Simulation summary

r2SCAN run on BaAl2Ti2O8 (P-3) finished: net magnetic moment μ = 0.0 μB per atom
r2SCAN run on ordered Sn0.875Ge0.125O2 (Immm), (100) surface plane, top layer 4 O, then Sn7GeO8 finished: occupied surface-state energy relative to the VBM = 0.57 eV, direction-averaged surface stress (tensile positive) = 0.8 N/m
r2SCAN+rVV10 run on ordered Rb0.5Na0.5InI3 (R3) finished: centroid of the occupied I 5p PDOS (E_VBM = 0) = -2.14 eV
r2SCAN run on Sc3InO (Pm-3m) finished: shortest Sc–O bond length = 2.22 Å, shortest Sc–In bond length = 3.14 Å
r2SCAN run on AlB2-type HfB2 finished: theoretical density = 11.21 g cm⁻³, decomposition energy (negative if stable) = -271 meV per atom, atomisation energy per atom = 7.32 eV per atom, density of states at the Fermi level = 0.09 per eV per atom [measured: density 11.19 g/cm³, cohesive energy 494 kcal/mol (derived from the formation enthalpy)]
r2SCAN+rVV10 run on SbTe3 (P4/mmm) finished: plasma energy ħω_p = 9.55 eV, Fermi-surface rms average of v_F = 13.8 ×10⁵ m/s, ρλ = 7.74 ×10⁻¹⁶ Ω m², lowest Drude plasma frequency = 9.38 eV, largest principal plasma frequency = 9.64 eV, ρ × λ (best axis) = 7.56 ×10⁻¹⁶ Ω m²
r2SCAN run on Al4C2.875Si0.125 (R-3m), random alloy finished: formation energy from the elements = -0.1 eV per atom
PBEsol+D3 run on NOIF4 (I4cm), under 1 GPa (remark: doubtful) finished: hole conductivity effective mass (directional harmonic mean) = 6.347 m0
r2SCAN run on K5OBr2Cl (Immm) finished: r2SCAN E_g w/o SOC = 1.67 eV
DD-RSH-CAM run on 4H-SnS2 (P6_3mc), (0001) biaxial strain, ε_∥ = +4.5%, ε_⊥ = 0 finished: computed E_g^dir = 2.160 eV [measured: unstrained SnS2 (P-3m1): smallest direct gap 2.88 eV (optical measurement)]
HSE06 run on β-FeSi2, under biaxial strain of -2% in the (010) plane finished: longest Fe–X distance (X = first-shell neighbor) = 2.396 Å, out-of-plane strain ε_⊥ for the (010) orientation = 1.079 %
HSE06 run on 3C-SiC, C_{Si}–N_{C} pair finished: pairing energy for E_F at the VBM (isolated defects minus complex) = 0.05 eV, pairing energy for E_F at midgap (isolated defects minus complex) = 0.05 eV, pairing energy for E_F at the CBM (isolated defects minus complex) = 0.53 eV, pairing energy for neutral pair from neutral constituents (isolated defects minus complex) = 0.53 eV
r2SCAN run on CaO2 (I4/mmm) finished: conduction-band effective mass = 1.40 m0
r2SCAN run on TbNi2Si2 (I4/mmm) finished: theoretical density = 7.45 g cm⁻³, decomposition energy (negative if stable) = -58 meV per atom, density of states at the Fermi level = 0.59 per eV per atom
MACE-MPA-0 (machine-learned potential) run on Hg4SnSe5 (I4/mmm) finished: softest optical mode frequency at q = 0 (negative if unstable) = 22.36 cm⁻¹
r2SCAN run on K2SmMoO4(PO4) (Ibca) (remark: 4f levels left out) finished: band-gap shift per unit pressure = 7.2 meV/GPa, computed slope of E_g versus the natural logarithm of volume = -0.40 eV, computed direct-gap volume deformation potential a_V = -0.40 eV, inverse volume compressibility = 55.2 GPa
PBEsol+DMFT at 600 K with a fixed double counting run on Nb5Ga3 (I4/mcm), double counting: fixed, bands: pbesol, kelvin: 600 finished: spectral weight on magnetic ions normalised to the total at the poorer edge of the DMFT energy gap, assigned 0 if there is no gap or a broad band sets it = 0.00 %
r2SCAN run on SrRhPt (Imma) finished: zz component of the Sr electric-field-gradient tensor in its principal axis system = -0.23 ×10²¹ V/m², EFG asymmetry parameter η at the Sr site = 0.58, magnitude of C_Q(Sr) = 1.72 MHz, highest nuclear quadrupole resonance frequency of strontium = 0.279 MHz, zz component of the Rh electric-field-gradient tensor in its principal axis system = -5.20 ×10²¹ V/m², EFG asymmetry parameter η at the Rh site = 0.22
r2SCAN run on BaIn (Cmmm) finished: ε_2 at 0.5 eV excluding the intraband (Drude) term = 32, ε_2 at 0.75 eV excluding the intraband (Drude) term = 24, ε_2 at 1 eV excluding the intraband (Drude) term = 22, ε_2 at 1.25 eV excluding the intraband (Drude) term = 21, ε_2 at 1.5 eV excluding the intraband (Drude) term = 20, ε_2 at 2 eV excluding the intraband (Drude) term = 15
r2SCAN+rVV10 run on AuTeSe4 (C2/m) finished: colour parameter L* = 77, colour parameter a* = -2, CIELAB b* = -5, CIELAB chroma C* = 5
r2SCAN+rVV10 run on In2Se3 (Cc), (010) surface plane finished: valence band maximum below the vacuum level = 5.6 eV
r2SCAN+SOC run on Y3ONS2 (C2/m), electron transport finished: absolute Seebeck coefficient S(T = 900 K) at doping level N = 1e+18 cm⁻³ = -698 uV/K, absolute Seebeck coefficient S(T = 900 K) at doping level N = 1e+19 cm⁻³ = -500 uV/K, absolute Seebeck coefficient S(T = 900 K) at doping level N = 1e+20 cm⁻³ = -303 uV/K, absolute Seebeck coefficient S(T = 900 K) at doping level N = 1e+21 cm⁻³ = -126 uV/K
r2SCAN+rVV10 run on CuPt3O8 (R-3m), at 600 K finished: median MFP of heat-carrying phonons = 46 nm, thermal-conductivity-weighted median phonon group velocity = 3.0 km/s, median relaxation time τ of the heat carriers = 13 ps
HSE06 run on zinc-blende AlAs (F-43m), V_{Al}–H_{i} pair (remark: v_Al–H_i can rearrange into a lower defect; v_Al can rearrange into a lower defect) finished: pairing energy for V_{Al}^0 + H_{i}^+1 ⇌ (V_{Al}–H_{i})^+1 (isolated defects minus complex) = 1.33 eV, pairing energy for V_{Al}^-1 + H_{i}^+1 ⇌ (V_{Al}–H_{i})^0 (isolated defects minus complex) = 1.91 eV, pairing energy for V_{Al}^-2 + H_{i}^+1 ⇌ (V_{Al}–H_{i})^-1 (isolated defects minus complex) = 2.29 eV, pairing energy for V_{Al}^-1 + H_{i}^-1 ⇌ (V_{Al}–H_{i})^-2 (isolated defects minus complex) = 2.28 eV
SevenNet-0 (machine-learned potential) run on CaScCu2Pb2 (P-3m1), under biaxial strain of +1% in the (0001) plane finished: strain energy per atom = 1.698 meV per atom, half-trace of the in-plane stress tensor (compression negative) = 1.159 GPa
HSE06 run on MgSiP2 (Pna2_1) finished: V/N = 21 A^3/atom [measured: MgSiP2 (I-42d): volume 20.65 Å³/atom (diffraction)]
r2SCAN run on PdZr6N4 (Cmcm) finished: small-sphere absorption in water over the 400–700 nm range = 23 μm²/μm³, small-sphere absorption in water over the 700–1350 nm range = 4.7 μm²/μm³
r2SCAN+rVV10 run on PbMgCdCl6 (P-31c) finished: V/N = 26 A^3/atom
r2SCAN+rVV10 with HSE06 band edges run on ZnGeAs2(110) grown on tetragonal BaTiO3(110) finished: VBM of the film relative to the substrate = 3.39 eV, CBM of the film relative to the substrate = 1.13 eV
optB86b-vdW run on ordered Sc0.5In0.5N (R-3m) finished: formation energy from the elements = -1.0 eV per atom
r2SCAN run on Gd2Hf2O7 (C2/m), absolute temperature 300 K finished: κ_L along a = 6.3 W m-1 K-1, lattice thermal conductivity along the b axis = 5.1 W m-1 K-1, lattice thermal conductivity along [001] = 5.7 W m-1 K-1 [measured: Gd2Hf2O7 (Fd-3m): thermal conductivity 1.8 W/(m K) (polycrystal, 295 K)]
HSE06 run on AgRh3Ni3Pt2 (Cm) finished: V/N = 14 A^3/atom